Computed values

We ran r²SCAN on InAl3Sb4 (I4/mmm) and found that its mass density is 5.717 g/cm³, its mean nearest-neighbour (NN) spacing is 2.869 angstrom, its a-axis lattice constant is 5.830 angstrom, its c lattice constant is 11.67 angstrom and its mean Sb-site bond distance (CN = 6) is 2.917 angstrom.
When Sr₂Pt₄ZnAl₃ (P4̄m2, no. 115) is calculated with r²SCAN, the imaginary part of the interband dielectric function at 3 eV is 6.5 and the imaginary part of the interband dielectric function at 5 eV is 4.2.
We ran GGA-PBEsol on CrPt₄CoP (P4/mmm, no. 123) (remark: doubtful) and found that its elastic stiffness c13 is 186.1 GPa, its elastic stiffness c33 is 306.1 GPa, its elastic stiffness c44 is 84.24 GPa, its highest spin magnetic moment among all atomic sites is 2.559 μ_B, its ν_H is 0.337 and its speed of sound (longitudinal, polycrystalline) is 4.732 km/s.
We ran r2SCAN+U on CoGaAlO₄ (P4₁, no. 76) (T = 600 K) and found that its phononic part of the thermal conductivity is 12 W/m·K, its lattice thermal conductivity κ_l in the absence of isotopic disorder is 12 W/m·K, its lattice thermal conductivity κ_L for 100 nm grains is 6.2 W/m·K, its lattice contribution to the thermal diffusivity is 3.0 mm²/s, its constant-volume heat capacity is 3.85 MJ/(m³ K) and its mode-heat-capacity-weighted average anharmonic linewidth as a percentage of frequency is 2.1.
We ran r²SCAN on CaHoCuS3 (Cmcm) and found that its zz component of the Ca electric-field-gradient tensor in its principal axis system is -1.57 ×10²¹ V/m², its Ca-site field-gradient asymmetry parameter is 0.78, its magnitude of e²qQ/h at the Ca site is 1.55 MHz, its frequency of the uppermost Ca NQR line is 0.311 MHz, its zz component of the Cu electric-field-gradient tensor in its principal axis system is 1.31 ×10²¹ V/m² and its Cu-site field-gradient asymmetry parameter is 0.47.
We ran r²SCAN on CaAg24Mg7F48 (P-1) and found that its bulk modulus is 59 GPa.
When 24R-SiC (R3m, no. 160) is calculated with HSE, the calculated E_g (direct) is 3.81 eV and the calculated E_g^SOC is 2.60 eV. Measurements on SiC (R3m) find a band gap of 2.73 eV (24-layer polytype, the lowest indirect exciton gap, at an unstated temperature). Measurements on SiC (cubic, F-43m) find a smallest direct gap of 6.0 eV (300 K).
We ran r²SCAN on FeCoSb₆ (C2/m, no. 12) and found that its largest sphere-integrated spin magnetisation is 1.53 μ_B and its energy change from the most favourable altermagnetic order to the most favourable competing order is -1.1 meV per magnetic atom.
When LiFeVSe₃ (P2₁/m, no. 11) is calculated with r²SCAN, the formation enthalpy is -0.87 eV per atom.
We ran r2SCAN+rVV10 shifted to the HSE06 gap on C₂₄H₃₀B₂N₂O₂ (P1̄, no. 2) and found that its calculated absorption onset relative to the band gap is 0.00 eV, its threshold energy for direct absorption of 10 per micrometer is 2.44 eV, its optical absorption coefficient for vertical transitions at a wavelength of 589 nm is 0.00 per μm and its ideal solar conversion efficiency of a 0.5 micron thick PV cell without phonon-assisted absorption is 8.7 %.
We ran r²SCAN on TiSn₃O₈ (Cmmm, no. 65) (temperature: 300) and found that its largest principal value of the r2SCAN BTE lattice thermal conductivity tensor at 300 K is 26.94 W/m·K, its lattice contribution to the thermal conductivity at 300 K (directional average, single isotope per element, r2SCAN + BTE) is 23.17 W/m·K, its four-phonon scattering fraction for heat-carrying modes at 300 K from the Boltzmann transport equation with r2SCAN is 4.0 %, its Λ at κ_cum/κ_L = 0.5 (r2SCAN phonon BTE, 300 K) is 57.8 nm, its κ_lat along the a axis at 300 K from the phonon Boltzmann equation in r2SCAN is 18.65 W/m·K and its r2SCAN lattice thermal conductivity κ_L in the b direction at 300 K from the phonon Boltzmann equation is 22.07 W/m·K.
We ran optB86b-vdW on SrMn₂Bi₂ (I4/mmm, no. 139) (at a pressure of 0.5 GPa) and found that its total magnetic moment per atom is 0.00 Bohr magnetons per atom.
When Hf₃N (P6₃22, no. 182) is calculated with GGA-PBEsol, the elastic stiffness c33 is 297.8 GPa, the elastic stiffness c44 is 83.80 GPa, the ν_H is 0.282, the speed of sound (longitudinal, polycrystalline) is 4.520 km/s, the aggregate shear-wave velocity V_S is 2.492 km/s and the Debye temperature from elastic wave velocities is 321.6 K.
We ran HSE on a defect pair of a F interstitial defect and C incorporated on the N sublattice in wurtzite GaN (P6₃mc, no. 186) (remark: C_N–F_i(+1) can rearrange into a lower defect; the host may rearrange around C_N–F_i(+1); C_N–F_i can rearrange into a lower defect; F_i can rearrange into a lower defect) and found that its binding energy E_b for (C_N-Fᵢ)[+] formed from C_N[0] + Fᵢ[+] (positive if bound) is 2.18 eV.
We ran r²SCAN on Nb₂FePtSn₂ (I4̄2d, no. 122) and found that its bulk modulus is 171 GPa.
We ran r2SCAN with spin–orbit coupling on AuGa₅Te₈ (C2, no. 5) (remark: The undoped crystal's own electrons and holes change the coefficient by 10 μV/K or more up to 10¹⁸ per cm³ at 300 K, up to 10¹⁹ at 600 K and up to 10²⁰ at 900 K, and the second set's often at heavier doping and lower temperature too. Those values, of which some even have their sign reversed, hang on the gap, and on giving electrons and holes the same relaxation time. r2SCAN usually makes a gap too narrow. HSE06 gives these bands a gap of 0.44 eV) and found that its relaxation-time-normalized conductivity at 300 K (undoped, third-highest principal value) is 0.063 ×10¹⁸ per Ω m s, its relaxation-time-normalized conductivity at 600 K (undoped, third-highest principal value) is 0.68 ×10¹⁸ per Ω m s and its relaxation-time-normalized conductivity at 900 K (undoped, third-highest principal value) is 2.1 ×10¹⁸ per Ω m s.
We ran r²SCAN on BaMgCu₂P₂ (P3̄m1, no. 164) and found that its electronic density of states near the Fermi level (within about 0.2 eV) is 0.081 states/eV per atom.
When ordered ZnS₀.₅Se₀.₂₅Te₀.₂₅ (C2, no. 5) is calculated with HSE, the ΔE relative to the I4̄2m configuration is -10.47 meV per atom.
When holes in the valence band of Sr₃AlHO₄ (I4/mcm, no. 140) is calculated with HSE06 with spin–orbit coupling, the Seebeck coefficient at 300 K and a carrier concentration of 1e+18 cm⁻³ is 505 uV/K, the Seebeck coefficient at 300 K and a carrier concentration of 1e+19 cm⁻³ is 311 uV/K, the Seebeck coefficient at 300 K and a carrier concentration of 1e+20 cm⁻³ is 153 uV/K and the Seebeck coefficient at 300 K and a carrier concentration of 1e+21 cm⁻³ is 89 uV/K.
When a random alloy of Ta0.25Ti0.75B2 (P6/mmm) is calculated with r²SCAN, the mean nearest-neighbour Ta–B distance is 2.40 angstrom and the mean nearest-neighbour Ti–B distance is 2.38 angstrom.
When Sr(BrO3)2·H2O (C2/c) is calculated with r²SCAN, the formation enthalpy is -0.81 eV per atom. Experimentally, it has a formation enthalpy of -1014 kJ/mol for Sr(BrO3)2(H2O) (monoclinic).
We ran r2SCAN with spin–orbit coupling on electron carriers in Ca₃AsP (P2₁/c, no. 14) (remark: The undoped crystal's own electrons and holes change the coefficient by 10 μV/K or more up to 10¹⁸ per cm³ at 900 K, and the second set's often at heavier doping and lower temperature too. Those values hang on the gap, and on giving electrons and holes the same relaxation time. r2SCAN usually makes a gap too narrow. HSE06 gives these bands a gap of 1.48 eV) and found that its Seebeck coefficient at 600 K and a carrier concentration of 1e+18 cm⁻³ is -695 uV/K, its Seebeck coefficient at 600 K and a carrier concentration of 1e+19 cm⁻³ is -497 uV/K, its Seebeck coefficient at 600 K and a carrier concentration of 1e+20 cm⁻³ is -307 uV/K and its Seebeck coefficient at 600 K and a carrier concentration of 1e+21 cm⁻³ is -132 uV/K.
When F incorporated on the Se sublattice in CuZnGaSe₃ (Cm, no. 8) (Wyck. 2a, frac. coords. 0.5 0 0.76, most defect-favoring growth limit) is calculated with r2SCAN with HSE06 band edges, the defect formation energy at the valence band maximum (q = +1) is 0.93 eV and the defect formation energy at the valence band maximum (q = -1) is 2.82 eV.
When CaYAlO₄ (I4mm, no. 107) is calculated with r²SCAN, the max. thickness-shear k² is 1.9 %, the largest effective e_31 of a substrate-clamped film is 0.67 C/m² and the largest energy harvesting figure of merit e_31,f²/ε is 3.1 GPa.